Computed values

r2SCAN+rVV10 shifted to the HSE06 gap gives C28H18N4O2 (P-1) a refractive index at long wavelengths of 1.96, an electronic permittivity of 3.83, a refractive index at 589 nm of 2.81, a birefringence at long wavelengths of 0.560, a birefringence at 589 nm of 2.301 and an onset of direct absorption at 1 per μm of 2.09 eV. r2SCAN shifted to the HSE06 gap gives CuMnIO6 (P42nm) a refractive index at long wavelengths of 3.08, an electronic permittivity of 9.46, a refractive index at 589 nm of 3.98, a birefringence at long wavelengths of 0.333, a birefringence at 589 nm of 0.409 and an onset of direct absorption at 1 per μm of 2.00 eV. r2SCAN shifted to the HSE06 gap predicts that LiYOTe (P4/nmm) has a refractive index at long wavelengths of 2.42, an electronic permittivity of 5.86, a refractive index at 589 nm of 2.56, a birefringence at long wavelengths of 0.090, a birefringence at 589 nm of 0.118 and an onset of direct absorption at 1 per μm of 3.79 eV. r2SCAN shifted to the HSE06 gap predicts that cotunnite-type MgH2 has a refractive index at long wavelengths of 2.17, an electronic permittivity of 4.70, a refractive index at 589 nm of 2.25, a birefringence at long wavelengths of 0.021, a birefringence at 589 nm of 0.026 and a Abbe number of 19. Experimentally, MgH2 (alpha, rutile type, P42/mnm) has a refractive index of 1.96 (at 589.3 nm, along c, optical measurement). r2SCAN+rVV10 shifted to the HSE06 gap predicts that Cs2MnS2 (Ibam) has a refractive index at long wavelengths of 1.99, an electronic permittivity of 3.98, a refractive index at 589 nm of 2.07, a birefringence at long wavelengths of 0.107, a birefringence at 589 nm of 0.131 and a Abbe number of 18. r2SCAN+rVV10 shifted to the HSE06 gap predicts that CdIn4P4Se (R3m) has a refractive index at long wavelengths of 2.94, an electronic permittivity of 8.66, a refractive index at 589 nm of 3.31, a birefringence at long wavelengths of 0.008, a birefringence at 589 nm of 0.013 and an onset of direct absorption at 1 per μm of 1.36 eV. r2SCAN+rVV10 shifted to the HSE06 gap predicts that K3NdDy2Se6 (C2/m) has a refractive index at long wavelengths of 2.29, an electronic permittivity of 5.22, a refractive index at 589 nm of 2.43, a birefringence at long wavelengths of 0.132, a birefringence at 589 nm of 0.182 and a Abbe number of 11. r2SCAN shifted to the HSE06 gap gives LuGaO3 (P6_3cm) a refractive index at long wavelengths of 1.93, an electronic permittivity of 3.71, a refractive index at 589 nm of 1.96, a birefringence at long wavelengths of 0.005, a birefringence at 589 nm of 0.004 and a Abbe number of 46. r2SCAN+U shifted to the HSE06 gap gives La2CoGaO6 (R-3) a refractive index at long wavelengths of 2.21, an electronic permittivity of 4.89, a refractive index at 589 nm of 2.28, a birefringence at long wavelengths of 0.038, a birefringence at 589 nm of 0.041 and a Abbe number of 25. r2SCAN+rVV10 shifted to the HSE06 gap gives C19H15NO2S (P-1) a refractive index at long wavelengths of 1.88, an electronic permittivity of 3.54, a refractive index at 589 nm of 1.98, a birefringence at long wavelengths of 0.390, a birefringence at 589 nm of 0.480 and a Abbe number of 10. r2SCAN shifted to the HSE06 gap predicts that Rb3In(IO3)6 (P-1) has a refractive index at long wavelengths of 1.91, an electronic permittivity of 3.65, a refractive index at 589 nm of 1.96, a birefringence at long wavelengths of 0.101, a birefringence at 589 nm of 0.111 and a Abbe number of 25. r2SCAN+rVV10 shifted to the HSE06 gap gives CdMoPoO6 (P-42_1m) a refractive index at long wavelengths of 2.20, an electronic permittivity of 4.83, a refractive index at 589 nm of 2.27, a birefringence at long wavelengths of 0.084, a birefringence at 589 nm of 0.098 and a Abbe number of 23. r2SCAN shifted to the HSE06 gap gives trolleite (Al4(PO4)3(OH)3) a refractive index at long wavelengths of 1.60, an electronic permittivity of 2.56, a refractive index at 589 nm of 1.61, a birefringence at long wavelengths of 0.021, a birefringence at 589 nm of 0.021 and a Abbe number of 97. As measured, it has a refractive index of 1.619 (trolleite, at 589 nm, least principal value). r2SCAN+rVV10 shifted to the HSE06 gap gives Ba2PI (R-3m) a refractive index at long wavelengths of 2.34, an electronic permittivity of 5.46, a refractive index at 589 nm of 2.71, a birefringence at long wavelengths of 0.006, a birefringence at 589 nm of 0.049 and an onset of direct absorption at 1 per μm of 1.93 eV. r2SCAN shifted to the HSE06 gap predicts that Sr2Pa(SH)S4 (Cmc21) has a refractive index at long wavelengths of 2.34, an electronic permittivity of 5.46, a refractive index at 589 nm of 2.51, a birefringence at long wavelengths of 0.167, a birefringence at 589 nm of 0.215 and an onset of direct absorption at 1 per μm of 2.66 eV. r2SCAN+rVV10 shifted to the HSE06 gap predicts that C6H7IN2S (P-1) has a refractive index at long wavelengths of 1.99, an electronic permittivity of 3.97, a refractive index at 589 nm of 2.16, a birefringence at long wavelengths of 0.375, a birefringence at 589 nm of 0.494 and an onset of direct absorption at 1 per μm of 2.31 eV. r2SCAN+rVV10 shifted to the HSE06 gap gives Sr8AuAs5 (I-4) a refractive index at long wavelengths of 3.03, an electronic permittivity of 9.19, a refractive index at 589 nm of 3.91, a birefringence at long wavelengths of 0.121, a birefringence at 589 nm of 0.063 and an onset of direct absorption at 1 per μm of 1.63 eV. r2SCAN+rVV10 shifted to the HSE06 gap gives AgBi2InSe5 (Cmc2_1) a refractive index at long wavelengths of 3.36, an electronic permittivity of 11.3, a refractive index at 589 nm of 4.25, a birefringence at long wavelengths of 0.218, a birefringence at 589 nm of 0.365 and an onset of direct absorption at 1 per μm of 1.85 eV. r2SCAN+rVV10 shifted to the HSE06 gap predicts that UP2S7 (Fddd) has a refractive index at long wavelengths of 2.22, an electronic permittivity of 4.95, a refractive index at 589 nm of 2.33, a birefringence at long wavelengths of 0.105, a birefringence at 589 nm of 0.106 and an onset of direct absorption at 1 per μm of 2.55 eV. r2SCAN+rVV10 shifted to the HSE06 gap predicts that InAlF4 (C2/m) has a refractive index at long wavelengths of 1.83, an electronic permittivity of 3.35, a refractive index at 589 nm of 1.98, a birefringence at long wavelengths of 0.435, a birefringence at 589 nm of 0.716 and an onset of direct absorption at 1 per μm of 2.82 eV. r2SCAN+rVV10 shifted to the HSE06 gap gives C12H18Cl2N2PdS (P-1) a refractive index at long wavelengths of 1.80, an electronic permittivity of 3.24, a refractive index at 589 nm of 1.85, a birefringence at long wavelengths of 0.139, a birefringence at 589 nm of 0.163 and a Abbe number of 21. r2SCAN+rVV10 shifted to the HSE06 gap gives SnN2F2 (Cm) a refractive index at long wavelengths of 1.63, an electronic permittivity of 2.66, a refractive index at 589 nm of 1.66, a birefringence at long wavelengths of 0.099, a birefringence at 589 nm of 0.104 and a Abbe number of 25. r2SCAN shifted to the HSE06 gap gives Na2SrZn2S4 (C2/m) a refractive index at long wavelengths of 2.06, an electronic permittivity of 4.22, a refractive index at 589 nm of 2.13, a birefringence at long wavelengths of 0.088, a birefringence at 589 nm of 0.098 and a Abbe number of 18. r2SCAN shifted to the HSE06 gap predicts that EuHf(PO4)2 (C2/m) has a refractive index at long wavelengths of 1.69, an electronic permittivity of 2.85, a refractive index at 589 nm of 1.72, a birefringence at long wavelengths of 0.072, a birefringence at 589 nm of 0.098 and a Abbe number of 25. r2SCAN shifted to the HSE06 gap predicts that RbMoO2(AsO4) (Fddd) has a refractive index at long wavelengths of 1.84, an electronic permittivity of 3.37, a refractive index at 589 nm of 1.88, a birefringence at long wavelengths of 0.104, a birefringence at 589 nm of 0.114 and a Abbe number of 29. r2SCAN+rVV10 shifted to the HSE06 gap predicts that C15H14N4O6 (P-1) has a refractive index at long wavelengths of 2.03, an electronic permittivity of 4.12, a refractive index at 589 nm of 2.52, a birefringence at long wavelengths of 0.911, a birefringence at 589 nm of 1.608 and an onset of direct absorption at 1 per μm of 2.24 eV. r2SCAN shifted to the HSE06 gap predicts that LiBa4Mo2N7 (P2/c) has a refractive index at long wavelengths of 2.44, an electronic permittivity of 5.96, a refractive index at 589 nm of 2.61, a birefringence at long wavelengths of 0.099, a birefringence at 589 nm of 0.110 and a Abbe number of 10. r2SCAN shifted to the HSE06 gap gives BiCuZrS4 (Imma) a refractive index at long wavelengths of 3.25, an electronic permittivity of 10.6, a refractive index at 589 nm of 3.92, a birefringence at long wavelengths of 0.056, a birefringence at 589 nm of 0.838 and an onset of direct absorption at 1 per μm of 1.33 eV. r2SCAN shifted to the HSE06 gap predicts that SrScNpO6 (P-31c) has a refractive index at long wavelengths of 2.02, an electronic permittivity of 4.08, a refractive index at 589 nm of 2.09, a birefringence at long wavelengths of 0.159, a birefringence at 589 nm of 0.178 and a Abbe number of 19. r2SCAN shifted to the HSE06 gap predicts that Cs2Zn3NpF12 (R-3m) has a refractive index at long wavelengths of 1.48, an electronic permittivity of 2.18, a refractive index at 589 nm of 1.48, a birefringence at long wavelengths of 0.015, a birefringence at 589 nm of 0.016 and a Abbe number of 83. r2SCAN+rVV10 shifted to the HSE06 gap predicts that Tl3Ce2YS6 (C2/m) has a refractive index at long wavelengths of 2.35, an electronic permittivity of 5.53, a refractive index at 589 nm of 2.45, a birefringence at long wavelengths of 0.020, a birefringence at 589 nm of 0.019 and an onset of direct absorption at 1 per μm of 2.76 eV. r2SCAN shifted to the HSE06 gap predicts that Sr2TiS8O28 (P2_1/c) has a refractive index at long wavelengths of 1.62, an electronic permittivity of 2.63, a refractive index at 589 nm of 1.64, a birefringence at long wavelengths of 0.024, a birefringence at 589 nm of 0.029 and a Abbe number of 36.